Calculated properties

r2SCAN+rVV10 run on Tl2Bi8S13 (space group C2/m) finished: volume = 27 Å³/atom
PET-OMat-S (machine-learned potential) run on Ni6SnPb (space group Cmmm) finished: volume = 13 Å³/atom
r2SCAN+rVV10 run on K2SiSeS2 (space group C2/m) finished: volume = 28 Å³/atom
HSE06+D3 run on B2S2O9 (space group C2), at a pressure of 1.5 GPa finished: volume = 10 Å³/atom
r2SCAN+rVV10 run on AgBiTe2 (space group R-3m) finished: volume = 29 Å³/atom; vs experimental value: AgBiTe2 (P-3m1): volume 29.89 Å³/atom (diffraction)
SevenNet-l3i5 (machine-learned potential) run on Cs2SrPb2Se4 (space group C2/m) finished: volume = 39 Å³/atom
rVV10 run on MoO2I2 (space group C2/c), at a pressure of 6 GPa finished: volume = 23 Å³/atom
r²SCAN run on CrW5Os2S8 (space group P1) finished: volume = 16 Å³/atom
GGA-PBEsol run on Hf2V3Pt (space group R-3m) finished: volume = 16 Å³/atom
SevenNet-l3i5+D3(BJ) (machine-learned potential) run on Ag2N2C2SO (space group Pm) finished: volume = 17 Å³/atom
HSE run on Pb2ZrTaO6 (space group Fm-3m) finished: volume = 14 Å³/atom
r²SCAN run on InSnP (space group F-43m) finished: volume = 27 Å³/atom
r2SCAN+D3(BJ)-ATM run on HfZrZnIn (space group I4/mmm), at a pressure of 10 GPa finished: volume = 18 Å³/atom
r²SCAN run on Zn7HgSe7Te (space group P3m1) finished: volume = 24 Å³/atom
r²SCAN run on Ba2Zn2Ga (space group C2/m) finished: volume = 29 Å³/atom
HSE run on wurtz-kesterite Ag2ZnSiS4, ε_[001] = +1.5%, uniaxial finished: volume = 21 Å³/atom
r2SCAN+rVV10 run on Tl2Ge2Te3 (space group C2/c) finished: volume = 32 Å³/atom
r²SCAN run on Bi2CoO6 (space group P321) finished: volume = 12 Å³/atom
r²SCAN run on La4RhAu (space group P4/mcc) finished: volume = 30 Å³/atom
r²SCAN run on Dy3Cu4Ge4 (space group Immm) finished: volume = 17 Å³/atom; vs experimental value: volume 17.48 Å³/atom (diffraction)
r²SCAN run on Sc4MgRh2Pd (space group R-3m) finished: volume = 18 Å³/atom
PET-OMat-S (machine-learned potential) run on Hf2MnIr2NiAl2 (space group P-4m2) finished: volume = 15 Å³/atom
r2SCAN+rVV10 run on C14H12Cl3N5Os (space group C2/c) finished: volume = 11 Å³/atom
r²SCAN run on LaCo4Al (space group Cmmm) finished: volume = 16 Å³/atom
r²SCAN run on Au4Ga2Sn (space group Cmmm) finished: volume = 20 Å³/atom
r²SCAN run on MoMnNi14 (space group P4/mmm) finished: volume = 11 Å³/atom
PET-OMat-S (machine-learned potential) run on Zr6RhSn (space group Pm-3) finished: volume = 21 Å³/atom
PET-MAD-S 1.6 (machine-learned potential) run on InAlPSb (space group Pmm2) finished: volume = 27 Å³/atom
GGA-PBEsol run on NbCu4 (space group I4/m) finished: volume = 13 Å³/atom
r2SCAN+U+rVV10 run on NaCrF6 (space group Pnma) finished: volume = 13 Å³/atom
r²SCAN run on W3Ge5As (space group C2) finished: volume = 15 Å³/atom
r²SCAN run on HgCd2S2Se (space group R3m) finished: volume = 27 Å³/atom